Calculated properties

[DFT-HSE06] Pd5Cu4 (I4/mmm), -1% biaxial strain in the (100) plane: mean atomic volume = 13.6 Å³/atom
[DFT-r2SCAN] SrLa8Co2 (C2/m): σ_abs/V for a small spherical nanoparticle in water at λ = 400–700 nm = 17 μm²/μm³, σ_abs/V for a small spherical nanoparticle in water at λ = 700–1350 nm = 4.5 μm²/μm³
[DFT-HSE06] LaCoGeSi (P21/m): calculated band-gap energy = 0.00 eV
[DFT-r2SCAN] TaNb2Cr2Mo (Cmmm), +2.4% isotropic strain within the (010) plane: lowest zone-center optical phonon frequency (negative if imaginary) = 56.31 1/cm
[DFT-r2SCAN] NbGa2 (Pnma): C44 = 89.3 GPa, C55 = 85.7 GPa, C66 = 108 GPa
[r2SCAN with HSE06 band edges] Cu2MgSiSe2S2 (Fmm2), aluminum at the magnesium position (remark: further charges may be stable): no. of unpaired e⁻ (charge +1) = 0.00, no. of unpaired e⁻ (charge 0) = 1
[r2SCAN with HSE06 band edges] Zn3Mo2O9 (P21/m), interstitial O: E_ZPL (hole capture, initial charge -2) = 2.25 eV, classical activation energy for non-radiative capture of a hole by the defect with charge -2 = 0.28 eV, peak photon energy emitted if hole capture by the -2 charge state is radiative = 1.13 eV
[DFT-r2SCAN] tungsten diselenide (P63/mmc), helium diffusing interstitially, bulk 2H, neutral: migration barrier within the (0 0 1) plane = 0.91 eV
[DFT-HSE06] barium metaniobate (Pmma): calculated band-gap energy = 3.31 eV; vs lab value: BaNb2O6 (C2221): band gap = 3.84 eV (powder, diffuse reflectance)
[DFT-r2SCAN] MoCr4Ga (F-43m): number of electrons in occupied 4p states per Ga atom = 2.4, occupied Ga 4p band centre relative to EF = -3.87 eV
[DFT-r2SCAN] Zr5Ge3 (I4/mcm): ΔHf = -0.81 eV/atom
[r2SCAN+rVV10] K6MgBr8 (Fm-3m), absolute temperature 300 K: median mean free path of heat-carrying phonons = 7.4 nm, median group speed of heat-conducting phonon modes = 1.5 km s⁻¹, τ_median of heat-conducting phonons = 4.8 ps
[DD-RSH-CAM] ZnWO3F2 (Cmcm), tungsten on the zinc site (remark: further charges may be stable): charge-state transition level (+/0) referenced to the VBM = 5.66 eV, charge-state transition level (+/0) under the CBM = 1.14 eV
[DFT-r2SCAN] ScAlTeO6 (P-31c): upper limit of the phonon spectrum = 799 1/cm, highest LO phonon frequency at Γ = 799 1/cm, mean vibrational frequency = 435 1/cm, θD (from mean phonon frequency) = 834 K, widest gap in the phonon density of states = 38 1/cm, vibrational energy at 0 K = 80.9 meV per atom
[DFT-r2SCAN] La3Cu3Ga2 (Cmcm): shortest Cu–Ga distance = 2.47 Å, shortest La–Cu distance = 3.06 Å
[DFT-r2SCAN] KTl2TaO4 (Cm), -0.5% isotropic strain within the (001) plane: lowest zone-center optical phonon frequency (negative if imaginary) = 24.91 1/cm, mean electronic dielectric constant ε∞ = 3.893, directionally averaged long-wavelength refractive index = 1.973